Simulation summary

Compound; Symmetry; measured; Method; Volume per atom [Å^3/atom]
alpha-SrSiO3; C2/c, no. 15; volume 14.92 Å³/atom (293 K, diffraction); rigid-ion Morse (force field); 15.4